With PBEsol+SOC, we obtain for rhombohedral C₂Ta₃ in #166 a resistivity ρ_a at T = 300 K of 19 micro-ohm cm and a resistivity parallel to c at 300 K of 9.3 micro-ohm cm.

Calculations on Li3CrV4O8 in C2/m with r²SCAN+U yield an E_form of -2.38 eV atom⁻¹.

Calculations on SrCd2Ge2 in I4/mmm with DFT (r2SCAN) yield a Cd 4d orbital occupancy per atom of 10, a cadmium 4d band centre (filled states only, Fermi level at zero) of -9.65 eV, a Ge 4s orbital occupancy per atom of 1.7, a germanium 4s band centre (filled states only, Fermi level at zero) of -8.90 eV, a Ge 4p orbital occupancy per atom of 3.8 and a germanium 4p band centre (filled states only, Fermi level at zero) of -3.02 eV.

With DFT (r2SCAN), we obtain for CaAl2SiN4 in Pmn21 a Ca-projected mean phonon frequency of 252 cm^-1, an Al-projected mean phonon frequency of 414 cm^-1, a Si-projected mean phonon frequency of 524 cm^-1 and a N-projected mean phonon frequency of 597 cm^-1.

Calculations on tetragonal Cd₅SeTe₄ in #82 (shear strain of +4.5% between the [110] and [001] directions) with PBE0@PBE yield a theoretical bandgap energy of 1.82 eV. In experiments on unstrained Cd5SeTe4 (alloy, F-43m), the band gap is 1.43 eV (photoluminescence).

Calculations on monoclinic AlO₉V₃ in #15 with DFT (r2SCAN) yield a net magnetic moment μ of 0.00 μ_B/atom.

With r²SCAN+rVV10 shifted to the HSE06 gap, we obtain for tetragonal Cl₇Fr₃Hg₂ in #139 a RI (long-wavelength limit) of 1.90, an optical dielectric constant of 3.60, a n at 589 nm of 1.98, an optical anisotropy Δn in the long-wavelength limit of 0.000, a 589 nm birefringence of 0.007 and a direct absorption onset at α = 1 μm⁻¹ of 2.81 eV.

With r²SCAN+rVV10, we obtain for orthorhombic Ba₂S₅SnZn in #36 (T = 300 K) a cubic anharmonic force as a percentage of the harmonic force at classical thermal displacements of 20, a percent 4-phonon contribution to τ⁻¹ of heat-carrying phonons of 8 and a coherence contribution to lattice thermal conductivity in percent of 11.

Calculations on magnesium incorporated on the scandium sublattice (MgSc) in orthorhombic GaO₅ScSr₂ with r²SCAN with HSE06 band edges (remark: further charges may be stable) yield a number of unpaired electrons in the 0 charge state of 1 and a number of unpaired electrons in the -1 charge state of 0.00.

With DFT (r2SCAN), we obtain for tetragonal Au₆CaGe₂ in #123 a calculated density of 13.1 g/cm3.

Calculations on hexagonal CIn₂N₂O₂ in #194 with DFT-PBEsol yield an atomic volume of 12.5 Å^3/atom.

With r²SCAN+SOC, we obtain for V6GaAl5 in Immm a MCA constant of 0.25 MJ/m³ and a magnetocrystalline anisotropy energy of 0.045 meV per magnetic atom.

With LAK, we obtain for Ru substituting for Pt in A15 Nb3Pt in Pm-3n (25% Ru) an average DOS within approximately ±0.4 eV of the Fermi level of 0.869 states/eV per atom.

With DFT (r2SCAN), we obtain for LiBF4·H2O in Pnna a m_h* (∥ b) of 12 m_e, an effective mass of holes in the c direction of 38 m_e and a hole effective mass along the a axis of 48 m_e.

With hybrid DFT (HSE06), we obtain for orthorhombic Ba₃O₇Sr₄ in #71 an E_form of -2.64 eV atom⁻¹.

Calculations on tetragonal F₇KRb₂V₂ in #139 with r²SCAN+U yield an electric field gradient (EFG) V_zz at rubidium nuclei of -0.97 ×10²¹ V/m², an electric field gradient asymmetry η at the rubidium nucleus of 0.00, an abs(C_Q) for Rb of 3.13 MHz, a maximum rubidium nuclear quadrupole resonance (NQR) frequency of 1.57 MHz, an electric field gradient (EFG) V_zz at potassium nuclei of 0.174 ×10²¹ V/m² and an electric field gradient asymmetry η at the potassium nucleus of 0.00.

Calculations on tetragonal AgAu₄Ca₂Zn₃ in #115 with DFT (r2SCAN) yield a L* (CIELAB colour) of 88, a CIELAB a* of 3, a b* of 3 and a CIELAB chroma of 4.

Calculations on Si on B's site in KNa2BO3 in Pmmn (in the growth that favours it most) with r²SCAN with HSE06 band edges yield a midgap formation energy of 1.78 eV.

Calculations on interstitial Pt in Rb2Pt3S4 in Fmmm (in the growth that favours it most) with r²SCAN+rVV10 with HSE06 band edges yield a ΔE_f(q = +2) with the Fermi energy at the VBM of 1.00 eV, a ΔE_f(q = +1) with the Fermi energy at the VBM of 1.20 eV, a ΔE_f(q = 0) with the Fermi energy at the VBM of 1.81 eV and a ΔE_f(q = -2) with the Fermi energy at the VBM of 6.84 eV.

With DFT (r2SCAN), we obtain for the 193Ir Mössbauer spectrum of YbIrGe3 in I4mm an isomer shift (IS) at the Ir site relative to Ir metal of 0.27 mm/s.

With DFT (r2SCAN), we obtain for Mg6ZnIn2 in P42/mnm an ε_2 at 3 eV excluding the intraband (Drude) term of 4.9 and an ε_2 at 5 eV excluding the intraband (Drude) term of 1.0.

With DFT-PBEsol, we obtain for monoclinic Sc₂Te₃ (scandium(III) telluride) in #15 (at p = 6 GPa) a lowest q = 0 optical phonon frequency ν_opt (minus sign if imaginary) of 43.07 cm^-1.

With r²SCAN+rVV10, we obtain for triclinic Se₃SnTl in #2 an electric field gradient (EFG) V_zz at thallium nuclei of 2.31 ×10²¹ V/m², an electric field gradient asymmetry η at the thallium nucleus of 0.87, an electric field gradient (EFG) V_zz at tin nuclei of 3.28 ×10²¹ V/m² and an electric field gradient asymmetry η at the tin nucleus of 0.99.

With r²SCAN+U, we obtain for cubic Mg₃NiO₄ in #221 a net magnetic moment μ of 0.00 μ_B/atom.